Computed values

crystal  space group  system  functional  average volume per atom [Å³ per atom]  measured
ordered Hf₀.₅Ti₀.₅Sn₂Al₃  I4̄2m  -  PET-MAD-S 1.6 (machine-learned potential)  19.8  -
AgGaI4  I-4  -  r²SCAN  41.3  -
C₁₁H₈N₂  Cc  -  r2SCAN+rVV10  9.3  volume 9.74 Å³/atom (150 K, diffraction)
ordered Mg₀.₅Zn₀.₅Te  Pmn2₁  +3% [100] uniaxial strain  PET-MAD-S 1.6+D3(BJ) (machine-learned potential)  30.7  -
ordered Mg₀.₂₅Hg₀.₂₅Cd₀.₅Te  Cm  -  AM05  34.6  -
Cu₂SnS₃ (dicopper tin trisulfide)  Imm2  -2% isotropic strain within the (001) plane  HISS  19.8  unstrained Cu2SnS3 (Cc): volume 20.06 Å³/atom (293 K, diffraction)
Cs₂CdSnTeSe₃  P2₁  -  SevenNet-l3i5 (machine-learned potential)  37.9  -
PbMnCl₅  C2/c  -  r2SCAN+U+rVV10  26.4  -
SrTbAuTe₃  Cmcm  -  r2SCAN+rVV10  30.1  -
Ra₂PCl  R3̄m  -  r2SCAN+rVV10  38.1  -
RbGa₂Br₈  C2/m  -  r2SCAN+rVV10  33.9  -
pyrochlore calcium pyrotantalate  -  -2% isotropic strain within the (001) plane  HSE  12.6  unstrained Ca2Ta2O7 (Fd-3m): volume 12.67 Å³/atom (diffraction)